According to PET-MAD-S 1.6 (machine-learned potential), Ga5N3P2 (space group R3m) has an atomic volume of 15 Å^3/atom.
According to r²SCAN, Ta3CAs (space group Cmcm) has an atomic volume of 15 Å^3/atom.
According to r²SCAN, Ti6AlGe (space group P-6m2) has an atomic volume of 16 Å^3/atom.
At the r²SCAN level, HfRuAl3 (space group Pm-3m) shows an atomic volume of 16 Å^3/atom.
At the SOGGA level, zincblende ZnSe (-3% uniaxial strain along [001]) shows an atomic volume of 22 Å^3/atom. Experimentally, unstrained ZnSe (F-43m) has a volume of 22.76 Å³/atom (diffraction).
At the r2SCAN+U level, K2Co2(SO4)3 (space group P2_12_12_1) shows an atomic volume of 13 Å^3/atom.
At the r2SCAN+rVV10 level, α-rhombohedral B shows an atomic volume of 7 Å^3/atom. When it is measured, the volume is 7.32 Å³/atom (diffraction).
According to SevenNet-0 (machine-learned potential), ReRh2 (space group Cmcm) (-1% biaxial strain in the (010) plane) has an atomic volume of 14 Å^3/atom.
At the r²SCAN level, Fe6SiB2 (space group Immm) shows an atomic volume of 10 Å^3/atom.
According to r²SCAN, Ti13In3 (space group Amm2) has an atomic volume of 18 Å^3/atom.
At the r²SCAN level, Sn4Zr4CN (space group C2/m) shows an atomic volume of 19 Å^3/atom.
At the r2SCAN+rVV10 level, Nd3S2Br5 (space group Pnma) shows an atomic volume of 28 Å^3/atom.
At the r²SCAN level, Al3BP2As2 (space group Pmm2) shows an atomic volume of 19 Å^3/atom.
At the r²SCAN level, LaNi2Ga (space group Pmmn) shows an atomic volume of 18 Å^3/atom.
At the r²SCAN level, PdAu2 (space group C2/m) shows an atomic volume of 17 Å^3/atom.
According to LDA, Sn4CdSTe4 (space group R3m) has an atomic volume of 28 Å^3/atom.